Cs2NpSnTe4 [P2/m]
functional: r2SCAN+rVV10
mean Bader basin volume (Cs): 40.8 Å³
mean Bader basin volume (Np): 23.1 Å³
mean Bader basin volume (Sn): 26.1 Å³
mean Bader basin volume (Te): 47.5 Å³

ordered Mg0.5Hg0.5S [R3m]
functional: HSE06
theoretical band gap: 1.7 eV

Bi3Al5S12 [Ia-3d]
functional: r2SCAN
r2SCAN gap without the coupling: 2.39 eV

Sr3SiH2 [Cmcm]
functional: rev-vdW-DF2
remark: doubtful: it includes the strain energy of another functional's geometry
formation energy: -0.5 eV per atom

CsMg2Hg2As3 [Pmmm]
functional: HSE06
theoretical smallest direct gap: 0.655 eV

ScPtAl(001) surface [Pnma], Sc termination above Pt
functional: r2SCAN
tensile surface stress averaged over directions: 1.3 N/m

bixbyite In2O3 [Ia-3], C on O's site next to Sn on In's site
functional: HSE06
metastable transition level above valence band (+1/0): 2.31 eV
metastable transition level below conduction band (+1/0): 0.29 eV

Co4Si [I4/m]
functional: HSE06
theoretical band gap: 0.0 eV

SrZr2F10 [C2/c]
functional: r2SCAN
mean Bader basin volume (Sr): 17.4 Å³
mean Bader basin volume (Zr): 9.7 Å³
mean Bader basin volume (F): 15.5 Å³

3R-NbS2 [R3m]
functional: GFN1-xTB (tight binding)
remark: doubtful: it relaxed to a cell whose proportions differ from the given one's by over 8%
lowest optical phonon at the zone centre (negative if imaginary): 154.9 cm⁻¹

SrCuPF [P4/mmm]
functional: r2SCAN+rVV10
volume: 17 Å³ per atom

ZrTi5V2Mn4C2 [I-4m2]
functional: r2SCAN
bulk modulus: 121 GPa

K3LaNd2O6 [C2/m]
functional: HSE06
remark: 4f levels left out
theoretical band gap: 5.2 eV

MgTiNi2Bi2 [I-42d], absolute temperature 600 K
functional: r2SCAN
frequency below which heat is carried in 100 nm grains (50%): 58 cm-1
frequency below which heat is carried in 100 nm grains (90%): 95 cm-1

CsAuO2 [Cmcm]
functional: r2SCAN
mean Bader basin volume (Cs): 36.8 Å³
mean Bader basin volume (Au): 22.5 Å³
mean Bader basin volume (O): 15.8 Å³

Ba2LaCu2TaO8 [P4/mmm]
functional: r2SCAN
electron mass (in the ab plane): 0.68 m_e
electron mass (along c): 12 m_e

Sr6CuAg3 [P21/m]
functional: r2SCAN
mean Bader basin volume (Sr): 28.7 Å³
mean Bader basin volume (Cu): 42.1 Å³
mean Bader basin volume (Ag): 50.5 Å³

B2 CoFe [Pm-3m], -3% biaxial strain in the (111) plane
functional: EAM (force field)
volume: 11 Å³ per atom
measured: unstrained CoFe (Pm-3m): volume = 11.66 Å³/atom (diffraction)

AuSc6Se5 [C2/m]
functional: r2SCAN
interband ε2 (3 eV): 2.6
interband ε2 (5 eV): 8.2

UO3 [C2/c]
functional: r2SCAN
net magnetic moment: 0.0 μB per atom

Nd2O2(O2) [C2/m]
functional: full matrix elements in PBEsol, on HSE06's bands
electron mobility from full matrix elements: 27 cm²/(V s)

In2Sn2Bi [I4/mmm]
functional: r2SCAN+rVV10
field gradient Vzz (In): -1.71 ×10²¹ V/m²
field gradient's asymmetry (In): 0.00
quadrupole coupling size (In): 31.8 MHz
highest NQR line (In): 5.31 MHz
field gradient Vzz (Sn): -3.58 ×10²¹ V/m²
field gradient's asymmetry (Sn): 0.00

W3MoTe4Se4 [P-6m2]
functional: HSE06
theoretical band gap: 0.6 eV

amorphous Ge43Te57 (at.%)
functional: r2SCAN+rVV10
remark: a learned potential made the glass
density: 5.48 g/cm³